1. Ba3Zn2In3 (space group C2/m, monoclinic): r2SCAN ΔE_f -0.43 eV atom⁻¹
2. Cu2ZnGeTe4 (space group I-4, tetragonal): HSE06+D3 ΔE_f -0.22 eV atom⁻¹
3. Ti5Ge (space group P2_1/m, monoclinic): r2SCAN ΔE_f -0.28 eV atom⁻¹
4. Ca3Pt2P3 (space group Cmcm, orthorhombic): r2SCAN ΔE_f -1.24 eV atom⁻¹
5. Ru3GaGe2 (space group P4/mmm, tetragonal): r2SCAN ΔE_f -0.28 eV atom⁻¹
6. CoPt (space group P4/nmm): r2SCAN ΔE_f -0.07 eV atom⁻¹ [expt.: CoPt (P4/mmm): formation enthalpy -25 kJ/mol (thermochemical compilation)]
7. MgPd4Au4 (space group I4/mmm, tetragonal): PBEsol ΔE_f -0.29 eV atom⁻¹
8. ordered CuInSe1.5S0.5 (space group C2, monoclinic): r2SCAN ΔE_f -0.58 eV atom⁻¹
9. Lu3Ru2Pt (space group P4/mmm): LDA (remark: doubtful: it includes the strain energy of another functional's geometry) ΔE_f -0.69 eV atom⁻¹
10. Ba6La2Co4O15 (space group Cc): r²SCAN+U ΔE_f -2.52 eV atom⁻¹
11. Y10Pt5Bi (space group P4/nbm, tetragonal): r2SCAN ΔE_f -1.03 eV atom⁻¹
12. GeSe3 (space group Pbcm, orthorhombic): HSE06+D3 ΔE_f -0.12 eV atom⁻¹
13. Ca2AuZnN (space group P2_1/m, monoclinic): r2SCAN ΔE_f -0.75 eV atom⁻¹
14. V2Ru3 (space group I4/mmm): LDA (remark: doubtful: it includes the strain energy of another functional's geometry) ΔE_f -0.13 eV atom⁻¹
15. Fr2RbAsCl6 (space group Fm-3m, cubic): r²SCAN+rVV10 ΔE_f -1.75 eV atom⁻¹
16. BaCu2CdO4 (space group I-42m, tetragonal): PBEsol ΔE_f -1.21 eV atom⁻¹
17. Ba2Zn4Al3Sn (space group P-4m2, tetragonal): r2SCAN ΔE_f -0.29 eV atom⁻¹
18. ordered CsAuSe0.5S0.5 (space group Amm2, orthorhombic): r²SCAN+rVV10 ΔE_f -0.87 eV atom⁻¹
19. Li2InGa4 (space group C2/m, monoclinic): PBEsol ΔE_f -0.12 eV atom⁻¹
20. ordered Hf0.5Zr0.5N (space group P4/mmm, tetragonal): r2SCAN ΔE_f -1.91 eV atom⁻¹
21. InSb3STeSe4 (space group Cm, monoclinic): r²SCAN+D3(BJ) ΔE_f -0.36 eV atom⁻¹
22. HfPt6Ag (space group P4/mmm, tetragonal): r2SCAN ΔE_f -0.60 eV atom⁻¹
23. AgSc2S4 (space group Fd-3m, cubic): r2SCAN ΔE_f -1.53 eV atom⁻¹
24. Zn2Al (space group P-3m1, trigonal): LDA ΔE_f 0.01 eV atom⁻¹